Calculations on ZnMgO2 (R3m) with PET-OMAD-S (machine-learned potential) (remark: without LO-TO splitting) yield a top zone-centre optical mode of 536 cm-1.
Calculations on Ta3Cs4SbF24 (R-3) with r2SCAN (remark: without LO-TO splitting) yield a top zone-centre optical mode of 686 cm-1.
With r2SCAN, we obtain for orthorhombic perovskite yttrium scandate (remark: without LO-TO splitting) a top zone-centre optical mode of 666 cm-1.
With PBEsol, we obtain for AgMo (Pmma) (remark: without LO-TO splitting) a top zone-centre optical mode of 207 cm-1.
With PBEsol, we obtain for O3-RhNaO2 (-4.5% biaxial strain in the (0001) plane) (remark: without LO-TO splitting) a top zone-centre optical mode of 542 cm-1.
With PET-OMAD-S (machine-learned potential), we obtain for ZnBeS2 (P3m1) (remark: without LO-TO splitting) a top zone-centre optical mode of 569 cm-1.
Calculations on rock-salt LiBr (Fm-3m) (at 10 GPa) with PBEsol (remark: without LO-TO splitting) yield a top zone-centre optical mode of 311 cm-1. Measurements on LiBr (Fm-3m) find a highest zone-centre phonon of 170 cm⁻¹ (film, far-infrared transmission).
With PBEsol, we obtain for c-boron nitride (remark: without LO-TO splitting) a top zone-centre optical mode of 1047 cm-1. As measured, it has a highest zone-centre phonon of 1054 cm⁻¹.
With PET-OMAD-S (machine-learned potential), we obtain for Al2GaN3 (I-4m2) (remark: without LO-TO splitting) a top zone-centre optical mode of 759 cm-1.
Calculations on RuSi4P4 (P1) with r2SCAN+rVV10 (remark: without LO-TO splitting) yield a top zone-centre optical mode of 526 cm-1.
Calculations on BaSr3N2Cl2 (R3m) with r2SCAN+rVV10 (remark: without LO-TO splitting) yield a top zone-centre optical mode of 451 cm-1.